First-principles data

crystal, symmetry, case, functional, cell volume per atom [A^3/atom], lab value
rhombohedral BiI3, "R-3, rhombohedral", -, OFR2, 43.0, volume 42.23 Å³/atom (diffraction)
Ag12GaAl6, R-3, -, DFT-r2SCAN, 16.5, -
Al2PAs, "P-4m2, tetragonal", -, DFT-PBEsol, 21.6, -
Ca4Ta2O9, "P6_3/m, hexagonal", -, DFT-r2SCAN, 13.9, -
hexagonal Mn5Si3, "P6_3/mcm, hexagonal", -, revPBE+D3, 11.0, volume 12.38 Å³/atom (diffraction)
Ba3Al3Si2, "Cmcm, orthorhombic", -, DFT-r2SCAN, 29.9, -
NaAc2OsO6, P21/c, -, DFT-r2SCAN, 14.1, -
palmierite-type Ba3Nb2O8, "R-3m, rhombohedral", -2.4% biaxial strain in the (0001) plane, DFT-r2SCAN, 16.9, unstrained Ba3Nb2O8 (R-3m): volume 17.29 Å³/atom (diffraction)
CeGdPt6, P4/mmm, -, DFT-r2SCAN, 17.6, -
Au2InBi, P-6m2, -, HSEsol, 23.2, -
K2NiF4-type Ba2ZrO4, -, -3% biaxial strain in the (001) plane, rVV10, 16.7, unstrained Ba2ZrO4 (I4/mmm): volume 17.16 Å³/atom (diffraction)
Rh2AlSi2, P-3m1, -, DFT-r2SCAN, 14.4, -
SrPdIn3Ga, "Cm, monoclinic", -1% uniaxial strain along [010], DFT-r2SCAN, 23.4, -
KScRu2O6, "P4/mmm, tetragonal", at 12 GPa, DFT-PBEsol, 10.7, -
Ti4GeC2P, "P-6m2, hexagonal", -0.5% uniaxial strain along [11-20], DFT-PBEsol, 12.6, -
MnIr0.75Rh0.25, "P4/mmm, tetragonal", substitutionally disordered alloy, DFT-r2SCAN, 13.6, -
CsNaPaCl6, "P-31c, trigonal", -, r2SCAN+rVV10, 36.1, -
SrPtPb, "P2_13, cubic", -, PET-OMAD-S (machine-learned potential), 29.4, -
Li4MgPoO6, "C2, monoclinic", -, DFT-r2SCAN, 9.7, -
BaSr3Pt5, "Cmcm, orthorhombic", -, DFT-r2SCAN, 26.4, -
Li3CeBi2, "P-3m1, trigonal", -, MACE-MPA-0 (machine-learned potential), 23.9, "volume 23.63 Å³/atom (200 K, diffraction)"
MnCu4Sn, "F-43m, cubic", -, DFT-r2SCAN, 13.8, -
MoCo, "Pmma, orthorhombic", -, DFT-HSE06, 12.4, -
Ti4MnSb2, I4/mcm, -, DFT-r2SCAN, 19.1, -